We ran DFT (r2SCAN) on orthorhombic Li1 O2 (Immm) and found that its permittivity at 633 nm (ε1) is -2.5 and its permittivity at 633 nm (ε2) is 2.1.
When pyrite-type NiSe$_2$ (Pa$\bar{3}$) is calculated with r²SCAN with the gap of HSE06, with independent particles, the film's extinction coefficient k at 365 nm is 1.75 and the film's refractive index n at 365 nm is 3.39.
When the GeO$_2$(10$\bar{1}$0) (P3$_1$21)/CaCO$_3$(10$\bar{1}$1) (R$\bar{3}$c) heterojunction is calculated with r²SCAN+rVV10 with HSE06 band edges, the valence offset (film less substrate) is -1.62 eV and the conduction offset (film less substrate) is -3.32 eV.
We ran DFT (r2SCAN) on hexagonal C2 Ga1 Nb4 Sb1 (P$\bar{6}$m2) and found that its permittivity at 633 nm (ε1) is 0.79 and its permittivity at 633 nm (ε2) is 24.
When rhombohedral Ca6 N2 Te3 (R$\bar{3}$c) is calculated with r²SCAN+rVV10, the nearest neighbours (Ca–N) is 2.37 Å and the nearest neighbours (Ca–Te) is 3.21 Å.
When interstitial Hf in monoclinic Hf1 Li2 O3 (C2/c) is calculated with r²SCAN with HSE06 band edges (remark: further charges may be stable), the transition level above valence band (-1/-2) is 5.73 eV and the transition level below conduction band (-1/-2) is 0.29 eV.
We ran r²SCAN+rVV10 on orthorhombic B1 Te1 (Fmm2) and found that its onset of strong absorption (10 per μm) is 3.127 eV, its reflectance at 589 nm is 27.69 %, its refractive index at 589 nm is 3.221, its extinction coefficient at 589 nm is 0.000, its refractive index at 193 nm is 1.841 and its extinction coefficient at 193 nm is 2.690.
When tetragonal As3 Ca2 Ni4 Rh1 (P$\bar{4}$m2) is calculated with DFT (r2SCAN), the theoretical band gap is 0.0 eV.
We ran DFT (r2SCAN) on orthorhombic Au2 Mo1 Ti2 (Cmmm) and found that its resistivity times mean free path along worst axis is 21.0 ×10⁻¹⁶ Ω m².
We ran r²SCAN+rVV10 on monoclinic F1 Sb1 Sr1 (P2$_1$/m) and found that its states at the Fermi level per eV per atom of its element (Sr 4d) is 0.068, its states at the Fermi level per eV per atom of its element (Sb 5s) is 0.023, its states at the Fermi level per eV per atom of its element (Sb 5p) is 0.27 and its states at the Fermi level per eV per atom of its element (F 2p) is 0.004.
When the (213) tetragonal La2 Sr1 Te4 surface (I$\bar{4}$2d) is calculated with DFT (r2SCAN), the surface energy is 0.5 J/m2.
We ran r²SCAN+U on Tl2MgNp3O12 (P-1) and found that its nearest neighbours (Np–O) is 1.84 Å, its nearest neighbours (Mg–O) is 2.04 Å and its nearest neighbours (Tl–O) is 2.80 Å.
When rhombohedral Lu2 Mg1 O6 Si1 (R$\bar{3}$) is calculated with DFT (r2SCAN) (remark: doubtful), the hole mass (harmonic mean over directions) is 2.253 m_e.
When cubic La4 Rh7 Sb6 (Im$\bar{3}$m) is calculated with DFT (r2SCAN), the states at Fermi level with spin-orbit coupling is 0.58 per eV per atom.
When rhombohedral Mn1 O3 S1 (R$\bar{3}$) is calculated with r²SCAN+U, the bulk modulus is 68 GPa.
We ran hybrid DFT (HSE06) on the (010) alpha-Mg$_2$V$_2$O$_7$ surface (O (out of MgO$_5$) termination above V, O, MgO$_4$ (out of MgO$_5$) and Mg, from the bulk band edges) and found that its surface electron affinity is 4.6 eV.
When Cu4InB6Se6 (R-3) (temperature: 300) is calculated with DFT (r2SCAN), the share of the heat-carrying phonons' scattering that is by four-phonon collisions at 300 K by the Boltzmann equation in r2SCAN is 9.8 % and the free path beyond which half of the heat is carried at 300 K by the Boltzmann equation in r2SCAN is 25.6 nm.
We ran mBJ on substitutional Sr on the In site in As1 In1 (1 in 16) and found that its theoretical widest gap near the Fermi level is 0.606 eV and its theoretical gap between filled and empty levels is 0.000 eV. In the lab, As1 In1 (F-43m) shows a band gap of 0.42 eV (at 2 K, by photoluminescence, on a single crystal).
We ran r²SCAN+rVV10 on monoclinic Cu1 F6 Rh1 (Cm) and found that its magnetic moment is 0.2 μB/atom.
We ran SOGGA on tetragonal N2 Sn1 Sr1 (I$\bar{4}$2d) and found that its lowest optical phonon at the zone centre (negative if imaginary) is 115.8 cm⁻¹.
We ran r²SCAN+rVV10 on triclinic C$_9$H$_{12}$N$_4$O$_3$ (P$\bar{1}$) and found that its energy above hull is 155 meV/atom, its cohesive energy is 4.80 eV/atom and its density is 1.52 g/cm³.
When the (100) tetragonal Cr1 Na3 O4 surface (I$\bar{4}$2m) (7.5 Å film) is calculated with r²SCAN+rVV10, the surface electron affinity is 3.5 eV.
When a substitutionally disordered alloy of Hf$_x$Ti$_{1-x}$O$_2$ (x = 0.875) (P2$_1$/c) is calculated with hybrid DFT (HSE06), the theoretical band gap with spin-orbit coupling is 4.40 eV.
We ran DFT (r2SCAN) on the (114) tetragonal As2 Cu1 Ga3 Se2 surface (P$\bar{4}$m2) (As2 Cu1 Ga3 Se2 termination above As2 Cu1 Ga3 Se2) and found that its tensile surface stress averaged over directions is 0.5 N/m.